GaO in Pbca was studied in r²SCAN, where its average volume per atom equals 14.3 Å3/atom.

cerium yttrium plutonium phosphide (CeY₂PuP₄) in P2/m, monoclinic was studied in r²SCAN, where its magnetization M equals 0.00 Bohr magnetons per atom.

intermetallic ScMo₅ in C2/m, monoclinic (under biaxial strain of +1.5% in the (001) plane) was studied in PBEsol, where its mean density of states in a window of roughly ±0.2 eV centred on EF equals 0.675 states/eV per atom, its total energy per atom referenced to zero strain equals 8.818 meV atom⁻¹ and its average in-plane stress (tensile positive) equals 5.758 GPa.

K3NpSe4 in P2/c was studied in r²SCAN+rVV10, where its energy above the ground-state hull equals 55 meV atom⁻¹, its cohesive energy (E_coh) equals 3.76 eV atom⁻¹, its density ρ equals 4.43 g/cm3 and its E_form (SOC) equals -1.458 eV atom⁻¹.

potassium mercury selenide (K₂HgSe₂) in I4/mmm, tetragonal was studied in sX-LDA, where its calculated band gap Eg equals 1.96 eV.

intermetallic V₆Cr₅Ir in Immm, orthorhombic was studied in r²SCAN, where its magnetization equals 0.15 T and its spin polarisation at the Fermi level equals -62 %.

rubidium mercury beryllium fluoride (RbHgBeF₆) in C2, monoclinic was studied in r²SCAN, where its electron effective mass along a equals 11 m₀ and its me* (⊥ ab) equals 32 m₀.

Tm₂CuB₄O₁₀ in P2₁/c, monoclinic was studied in r²SCAN, where its K0 equals 210 GPa.

Within r²SCAN, P₅Se₅₁S₄₄ glass (remark: a learned potential made the glass) is found to have a static dielectric constant ε0 of 6.32.

As₁₈Ge₁₅Se₆₇ glass was studied in r²SCAN (remark: a learned potential made the glass), where its static dielectric constant ε0 equals 8.762.

Within r²SCAN, intermetallic TiRu₃ in Pm3̄m, cubic is found to have a lowest zone-center optical phonon frequency (negative if imaginary) of 131.4 1/cm.

Within r²SCAN+rVV10 shifted to the HSE06 gap, rubidium mercury gold iodide (Rb₂HgAuI₆) in C2/m, monoclinic is found to have a refractive index along the b axis at 589 nm of 2.41, a refractive index at 589 nm at 58° to the c axis of 2.53 and a real part of the refractive index at 589 nm with the electric field 29° off the a axis of 3.12.

rubidium lanthanum cerium sulfide (Rb₃La₂CeS₆) in C2/m, monoclinic was studied in r²SCAN+rVV10 shifted to the HSE06 gap, where its index of refraction at 589 nm for light polarized perpendicular to the ab-plane equals 1.96, its index of refraction along a at a wavelength of 589 nm equals 2.06 and its refractive index along the b axis at 589 nm equals 2.06.

As measured, HgTe (zinc blende, F-43m) has a highest zone-centre phonon of 116 cm⁻¹ (film, 1.5 K, resonant Raman scattering). wurtzite mercury telluride in P6₃mc, hexagonal was studied in PET-MAD-S 1.6+D3(BJ) (machine-learned potential) (remark: without LO-TO splitting), where its maximum zone-center phonon frequency (no LO-TO splitting) equals 144 1/cm.

Sc3PdO in Cmcm was studied in r²SCAN, where its resistivity–mean free path product along the worst axis equals 37.3 ×10⁻¹⁶ Ω m².

Within r²SCAN, indium hafnium nitride (InHf₃N₂) in P6₃/mmc, hexagonal is found to have a calculated band gap with SOC of 0.00 eV.